Computed values

RhPdZnAl [P4mm, tetragonal], neutral Al monovacancy, Al-rich conditions by r2SCAN => E_form 2.47 eV
orthorhombic SrZrO3(101)/t-ZrO2(001) interface by r²SCAN+rVV10 => separation work 1.68 J/m2, shortest nearest-neighbor distance across the interface 1.99 Å, interface dipole potential -0.867 eV
YLuGa2Te6 [Cm, monoclinic] by PET-MAD-S 1.6+D3(BJ) (machine-learned potential) => enthalpy of formation -0.99 eV/atom
DyOF [R-3m] by r2SCAN (remark: 4f levels left out) => rate of change of the band gap with pressure 11.1 meV/GPa, calculated ∂Eg/∂(ln V) -1.70 eV, calculated hydrostatic deformation potential of the lowest direct gap (dE/d ln V) -1.70 eV, incompressibility K 154 GPa
CsRbOsF6 [P312, trigonal] by r2SCAN => absolute energy difference between the majority- and minority-spin VBMs 0.61 eV
corundum-type titanium sesquioxide by revPBE+D3 => volume 10.2 Å³/atom; vs measured: volume = 10.53 Å³/atom (diffraction)
BaYSi4N7 [P63mc, hexagonal] by r2SCAN => energy separation between the two highest valence bands 0.31 eV
KHoZnSe3 [Cmcm, orthorhombic] by r²SCAN+rVV10 => conduction-band effective mass 0.55 m₀
Rb2Si2S5 [C2/c], at 300 K by r²SCAN+rVV10 => median mean free path of heat-carrying phonons 15 nm, v_median of heat-carrying phonons 1.6 km s⁻¹, median lifetime of heat-carrying phonons 8.6 ps
ordered Ba0.5Sr0.5MgSi [P4mm, tetragonal], ε_[100] = -2.4%, uniaxial by MACE-MPA-0 (machine-learned potential) => volume 27.0 Å³/atom
V3WSe8 [Cm, monoclinic], 600 K by r²SCAN+rVV10 => lattice contribution to the thermal conductivity parallel to a 1.1 W m⁻¹ K⁻¹, LTC along the b-axis 15 W m⁻¹ K⁻¹, c-axis lattice thermal conductivity 8.4 W m⁻¹ K⁻¹
ordered CdTe0.75Se0.25 [P-43m, cubic] by r²SCAN+rVV10 => ⟨q_Bader⟩(Cd) 0.66 e, ⟨q_Bader⟩(Te) -0.61 e, ⟨q_Bader⟩(Se) -0.81 e